Measured properties

[measured] RbInSe2 (C2/c, Z = 16, diffraction): volume of the unit cell = 2098 Å³
[measured] Cr2CuSe4 (Fd-3m, Z = 8, powder, X-ray diffraction): volume of the unit cell = 1104 Å³
[measured] BaTiO3 (R3m, hexagonal axes, Z = 3, diffraction): volume of the unit cell = 192.5 Å³
[measured] GdCu3(OH)6Cl3 (trigonal kagome layered, P-3m1, Z = 1, 300 K, powder XRD): volume of the unit cell = 225.3 Å³
[measured] Cd3As2 (Zn3P2 type, P42/nmc, Z = 8): volume of the unit cell = 1017 Å³
[measured] ErCr4Al8 (CeMn4Al8 type, I4/mmm, Z = 2): volume of the unit cell = 405.9 Å³
[measured] Mo3Si (A15, Pm-3n, Z = 2): volume of the unit cell = 117.1 Å³
[measured] Ta5Si3 (hexagonal, P63/mcm, 16 atoms per cell): volume of the unit cell = 252.8 Å³
[measured] YNb6Sn6 (P6/mmm, Z = 1, 293 K, diffraction): volume of the unit cell = 272 Å³
[measured] SrCdB2O5 (Pbca, Z = 8, 296 K, diffraction): volume of the unit cell = 882.3 Å³
[measured] NaAs3H2O9 (P-1, 30 atoms per cell, diffraction): volume of the unit cell = 346.9 Å³
[measured] KNbO3 (cubic perovskite, Pm-3m, Z = 1, cubic phase, above Curie temperature): volume of the unit cell = 65.01 Å³
[measured] HgS (F-43m, 8 atoms per cell, diffraction): volume of the unit cell = 201 Å³
[measured] Co2VAl (L2_1, Fm-3m, Z = 4): volume of the unit cell = 192.3 Å³
[measured] Na3ScB2O6 (P21/c, Z = 2, 153 K, diffraction): volume of the unit cell = 267.1 Å³
[measured] SmNiC2 (Amm2, 8 atoms per cell): volume of the unit cell = 102.3 Å³